DFT results

compound & space group & functional & result & experiment \\
\hline
K$_{2}$As & R$\bar{3}$m & HSE06 & calculated minimum vertical gap between the valence and conduction bands 0.67 eV & - \\
Ce2BiN2 & I4/mmm & r²SCAN & crystallographic density D$_{x}$ 7.93 g/cm3; formation energy with respect to competing phases -121 meV per atom; cohesive energy 5.44 eV per atom; density of states at the Fermi level 0.23 per eV per atom & - \\
LiIrPtAl & R3m & r²SCAN & net magnetic moment μ 0.00 μB per atom & - \\
rock-salt TiC & Fm$\bar{3}$m & PBE & volume per atom 10.1 A^3/atom & volume 10.13 Å³/atom (diffraction) \\